Sr2CrCl6 in P21/c by HSE06 -> calculated band gap 3.3 eV
rhombohedral MgGeN2 in R-3m, under biaxial strain of -1.5% in the (10-10) plane by r2SCAN (remark: without LO-TO splitting) -> highest zone-center phonon frequency 720 cm-1
monoclinic BaAlF5 in P2_1/c by r2SCAN -> elastic constant (C44) 24.3 GPa, elastic constant (C55) 18.8 GPa, elastic constant (C66) 25.5 GPa, elastic constant (C15) -4.6 GPa, elastic constant (C25) -5.6 GPa, elastic constant (C35) 2.9 GPa
tetragonal Mg30ZnFeO32 in P4/mmm by r2SCAN+U -> rms displacement along one axis at 298 K (Mg) 0.063 Å, rms displacement along one axis at 298 K (Zn) 0.067 Å, rms displacement along one axis at 298 K (Fe) 0.060 Å, rms displacement along one axis at 298 K (O) 0.063 Å
orthorhombic CS2 in Cmce, pressure: 3 GPa by r2SCAN+D3(BJ) (remark: doubtful) -> hole mass (harmonic mean over directions) 0.804 m_e
orthorhombic Tb2Pt7In16 in Cmmm by r2SCAN -> resistivity times mean free path along worst axis 38.5 ×10⁻¹⁶ Ω m²
orthorhombic (NH4)2MoS4 in Pnma by r2SCAN+rVV10 shifted to the HSE06 gap -> refractive index at 589 nm (along a) 2.58, refractive index at 589 nm (along b) 2.68, refractive index at 589 nm (along c) 2.71
tetragonal CuAl5Se8 in P-42m, calculated at 600 K by r2SCAN -> cubic forces at classical thermal displacements percent of harmonic 25, four phonon percent of heat carrying phonons scattering 18, tunnelling percent of conductivity 7
C6H7NS in Pc by r2SCAN+rVV10 -> mean phonon frequency (C) 842 cm-1, mean phonon frequency (H) 1654 cm-1, mean phonon frequency (N) 721 cm-1, mean phonon frequency (S) 247 cm-1
orthorhombic BaPt2CuAgAu in Pma2, 2/2 superlattice by r2SCAN+rVV10 -> density of states within about 0.4 eV of the Fermi level 0.331 states/eV per atom
A-type Pr2O3 by PBEsol -> formation energy -3.3 eV/atom; vs expt.: formation enthalpy -1810 kJ/mol, or -3.751 eV/atom (powder, 298 K, solution calorimetry)
monoclinic Ba4Se2IBr in P2/m by r2SCAN+rVV10 -> mean Bader basin volume (Ba) 30.2 Å³, mean Bader basin volume (Se) 42.1 Å³, mean Bader basin volume (I) 50.0 Å³, mean Bader basin volume (Br) 41.9 Å³
Ba2SrO3 in Immm, Immm order by SevenNet-0 (machine-learned potential) -> volume 21 Å³/atom
SrIn2H2 in P-3m1 by PET-OMAD-S (machine-learned potential) -> formation energy -0.3 eV/atom
pyrite-type MnS2 by r2SCAN -> shear modulus 39 GPa, Young's modulus 98 GPa
triclinic Ag2Mo2O7 in P-1, Cl_O defect, Wyckoff position 2i (0.17, 0.05, 0.67) by r2SCAN with HSE06 band edges -> zero phonon line (hole capture at charge 0) 2.19 eV, relaxation energy (hole capture at charge 0) 0.68 eV, mean phonon energy (hole capture at charge 0) 63 meV, lower bound on the Huang Rhys factor (hole capture at charge 0) 10.9, classical barrier to nonradiative capture (hole capture at charge 0) 0.84 eV, emission peak if radiative (hole capture at charge 0) 1.51 eV
monoclinic C2H5Cl in P2_1/c by r2SCAN+rVV10 -> mean Bader basin volume (C) 9.2 Å³, mean Bader basin volume (H) 6.3 Å³, mean Bader basin volume (Cl) 30.0 Å³
MnAl in Pm-3m, +2% biaxial strain in the (111) plane by SCAN+rVV10 -> density of states within about 0.2 eV of the Fermi level 0.519 states/eV per atom, mean Fermi velocity 5.169 10⁵ m/s, spin polarisation near the Fermi level -48.17 %, largest spin moment on one atom 3.392 μB, energy relative to the unstrained cell 12.65 meV/atom, mean in-plane stress, positive in tension 6.775 GPa; vs expt.: unstrained MnAl (τ, P4/mmm): ordered moment 1.94 μB (for Mn)
tetragonal LaAgOTe in P4/nmm, Sm_La defect, at the allowed chemical potentials that minimize its formation energy by r2SCAN with HSE06 band edges (remark: further charges may be stable) -> formation energy with Fermi level at valence band top (charge 0) 0.15 eV
monoclinic SrFe2(SeO3)4 in P2/m by r2SCAN+U -> largest atomic moment 4.02 μB, magnetisation 0.00 T, lead of parallel spins over the best other order -11 meV per magnetic atom
tetragonal Sc4Co3Ni in P4/mmm by r2SCAN (remark: metallic, and in good metals electrons carry most of the heat) -> bulk over shear modulus 1.56, longitudinal sound speed 5.86 km/s, transverse sound speed 3.44 km/s, mean sound speed 3.82 km/s, Debye temperature 455 K, minimum lattice thermal conductivity 1.1 W/(m K)
Ba2SeO5 in Fmm2 by r2SCAN -> bulk modulus 40 GPa
monoclinic MgPtAu2O4 (11-1) in P2/m, top layer 2 O, then MgPtAu2, from the bulk band edges by HSE06 -> surface ionization energy 5.5 eV
hexagonal MgNiP in P-62m by r2SCAN -> wavelength (dip in reflectance) 670 nm, reflectance (dip in reflectance) 30 %